First-principles data

SevenNet-l3i5+D3(BJ) (machine-learned potential) run on GaS in P6₃mc, 2D sheet, thickness 1 layer finished: cleavage energy = 0.29 J/m²
r2SCAN with spin-orbit coupling run on AuPSi in P6₃mc finished: spin splitting at the conduction edge in r2SCAN = 92 meV, spin splitting at the valence edge in r2SCAN = 0.000 meV, Rashba coefficient of the valence edge in r2SCAN = 0.00 eV Å, valley splitting of the valence edge in r2SCAN = 0.000 meV
GW (G0W0@PBE) run on tetragonal rutile O₂Sn, +3% (001) biaxial strain finished: theoretical band gap = 1.91 eV [experimental value: O2Sn (P42/mnm): band gap = 3.5 eV (n-type electrode)]
HSE06 run on CsLuMo₂O₈ in P3̄m1 finished: theoretical band gap = 5.73 eV
r2SCAN+D4 run on NH4GeBr3 in R3m finished: volume = 19.8 Å³ per atom
HSE06 run on CsCuSe₄W in P4/n finished: theoretical least direct gap = 2.13 eV
r2SCAN+rVV10 run on LiPZn in P6₃mc finished: lowest optical vibration at Γ = 117 cm⁻¹, highest vibration at Γ, with the longitudinal shift = 408 cm⁻¹, mean frequency of the polar vibrations = 247 cm⁻¹
PBEsol run on wurtzite ZnS in P63mc, -1% uniaxial strain along [0001] finished: theoretical smallest direct gap = 2.212 eV [experimental value: unstrained ZnS (2H, P63mc): band gap = 3.91 eV (2 K, gap at Gamma)]
RPBE run on Au in Fm-3m finished: density of states within about 0.2 eV of the Fermi level = 0.280 states/eV per atom, mean Fermi velocity = 13.54 10⁵ m/s
r2SCAN run on La₄ThY in P6₃/mmc (remark: the magnetic order is undecided) finished: largest atomic moment = 0.11 μB, magnetisation = 0.02 T, size of the spin polarisation at Fermi level = 0.0 %, lead of parallel spins over the best other order = 1 meV per magnetic atom
PBEsol run on Heusler ScPd2Al in Fm-3m finished: formation energy = -0.96 eV per atom
r2SCAN run on L12 ScAl3 in Pm-3m finished: resistivity at 300 K = 6.2 μΩ cm
r2SCAN+rVV10 run on TaTe₂ in R3m finished: net magnetic moment = 0.11 μB per atom
r2SCAN+rVV10 with independent particles and r2SCAN+rVV10's gap, where absorption reaches 1 per μm run on ISbSe in Pnma (remark: by direct transitions alone, 0.11 eV above the indirect gap) finished: photon energy at which absorption reaches 1 per μm = 1.74 eV
r2SCAN run on LiNiPt₂Sn₂ in Cmmm finished: volume = 18.6 Å³ per atom
r2SCAN run on AsGaO₄ in P4̄2₁m finished: density = 6.09 g/cm³, energy above competing phases = 41 meV/atom, cohesive energy = 4.45 eV/atom [experimental value: AsGaO4 (hexagonal, P3121): density = 4.2 g/cm³]
PBEsol on HSE06 bands with spin–orbit coupling run on InN₂Sc in R3̄m (remark: doubtful) finished: electron mobility at 300 K (mean over directions) = 111.8 cm²/(V s), electron mobility at 300 K (in the basal plane) = 107.6 cm²/(V s), electron mobility at 300 K (along c) = 120.0 cm²/(V s), electron mobility at 300 K (in the strained plane, on average) = 113.8 cm²/(V s), electron mobility at 300 K (normal to the strained plane) = 107.6 cm²/(V s), hole mobility at 300 K (mean over directions) = 143.1 cm²/(V s)
GFN1-xTB (tight binding) run on c-AsB, +1.5% (001) biaxial strain finished: volume = 13.3 Å³ per atom [experimental value: unstrained AsB (F-43m): volume = 13.63 Å³/atom (diffraction)]
PBEsol run on Nb2TaC3 in P-3m1, on the lattice of Hf2TaC3 finished: density of states within about 0.2 eV of the Fermi level = 0.346 states/eV per atom, Drude plasma energy (mean over directions) = 6.707 eV, Drude plasma energy (in the basal plane) = 6.740 eV, Drude plasma energy (along c) = 6.640 eV, resistivity times mean free path, ρλ (mean over directions) = 8.308 10⁻¹⁶ Ω m², resistivity times mean free path, ρλ (in the basal plane) = 8.237 10⁻¹⁶ Ω m²
the learned potential PET-OMATPES, at its own relaxed structure and not DFT's run on CoH₆V₂ in Immm finished: volume in a learned potential, at its own relaxed structure = 6.07 Å³ per atom, formation energy in a learned potential, at its own relaxed structures = -0.101 eV per atom, energy above rivals in a learned potential, at its own relaxed structures = 59 meV per atom
EAM (force field) run on Co₂Fe₃Ni in P3̄m1 finished: elastic constant C44 = 52.90 GPa
PBE run on C14 Co₂Mg in P6₃/mmc finished: largest atomic moment = 1.49 μB, magnetisation = 0.79 T, size of the spin polarisation at Fermi level = 62 %, lead of parallel spins over the best other order = 39 meV per magnetic atom
SevenNet-0 (machine-learned potential) run on fluorite-type H₂La, +2% (001) biaxial strain finished: lowest optical phonon at the zone centre (negative if imaginary) = 586.1 cm⁻¹
r2SCAN run on AgAl₃ in I4/mmm finished: resistivity from phonons at 300 K (in the basal plane) = 5.756 μΩ cm, resistivity from phonons at 300 K (along c) = 6.312 μΩ cm, electron-phonon coupling constant λ = 0.519, electrons' mean free path at 300 K = 11.95 nm
PBEsol+SOC run on face-centered cubic Pb finished: density of states within about 0.2 eV of the Fermi level = 0.508 states/eV per atom, mean Fermi velocity = 13.52 10⁵ m/s
r2SCAN+rVV10 run on Ag₃Bi₂Cs₃ in R3̄m finished: bulk modulus = 18 GPa
r2SCAN run on Ba3Cu6Sn2Sb4 in I4/mmm finished: formation energy = -0.51 eV per atom
PBEsol run on AgAlCu in F4̄3m finished: lowest optical phonon at the zone centre (negative if imaginary) = 174.1 cm⁻¹, electrons' mean free path at 300 K = 12.30 nm
r2SCAN run on Ag₆La₄O₄Se₅ in I4/mmm finished: energy above competing phases = 11 meV/atom
PBEsol run on P₈SSn₉ in I4/mmm, (001) slab finished: surface energy = 0.48 J/m²
SCAN run on Cd4S2SeTe in P3m1 finished: theoretical band gap = 0.28 eV
r2SCAN run on Mg₈PrPt in P4/m finished: formation energy = -0.19 eV per atom